Simulation summary

Compound & Space group & Case & Theory & Calculated E_gap [eV] & observed \\
\hline
antiperovskite Sr3NSb & Pm-3m & - & mBJ & 0.78 & optical gap 1.15 eV (at an unstated temperature, by diffuse reflectance, on a powder) \\
PbTiTeO6 & P312 & - & HSE06 & 2.78 & - \\
Si2GeSn & P-4m2 & -1.5% biaxial strain in the (001) plane, other dimensions held & revPBE & 0.28 & - \\
Bi2CdS4 & C2/m & - & r2SCAN & 1.72 & - \\
TiP2Se3S3 & P-1 & - & HSE06 & 2.03 & - \\
bismuth tellurobromide & P3m1 & - & vdW-DF-cx & 1.09 & optical gap 0.55 eV (E parallel to c) \\
scandium niobate & Pmn21 & uniaxial [001] strain of -3%, laterally clamped & PBEsol & 2.45 & unstrained ScNbO4 (monoclinic wolframite-type, P2/c): band gap 4.8 eV (powder, UV-vis diffuse reflectance) \\
Na2Cu2TiS4 & P42/mcm & - & HSE06 & 2.33 & - \\
D019 MoRh3 & - & - & PBE & 0.00 & - \\
BiScTe3 & C2/m & - & HSE06 & 0.85 & - \\
Cs2GaReO6 & P-1 & - & HSE06 & 4.00 & - \\
zinc-blende BeS & F-43m & +1.5% uniaxial strain along [111] & MS2 & 3.61 & unstrained BeS (F-43m): band gap 5.5 eV \\